Calculated properties

Calculations on Ruddlesden-Popper SrGd2Al2O7 with r2SCAN meta-GGA yield a d ln μ/d ln V of the magnetic moment μ of 0.02 and a bulk modulus (K) of 188 GPa. Measurements on SrGd2Al2O7 (I4/mmm) find a bulk modulus of 174.5 GPa (polycrystal, sound velocity). Calculations on Ba4As2P (I-42d) with r²SCAN+rVV10 yield a d ln μ/d ln V of the magnetic moment μ of 1.21 and a bulk modulus (K) of 35.5 GPa. With r2SCAN meta-GGA, we obtain for Ba3Zn4Sn2 (C2/m) a d ln μ/d ln V of the magnetic moment μ of 1.23 and a bulk modulus (K) of 35.8 GPa. With r²SCAN+rVV10, we obtain for Y4SbP2 (Cmcm) a d ln μ/d ln V of the magnetic moment μ of 0.00 and a bulk modulus (K) of 77.9 GPa.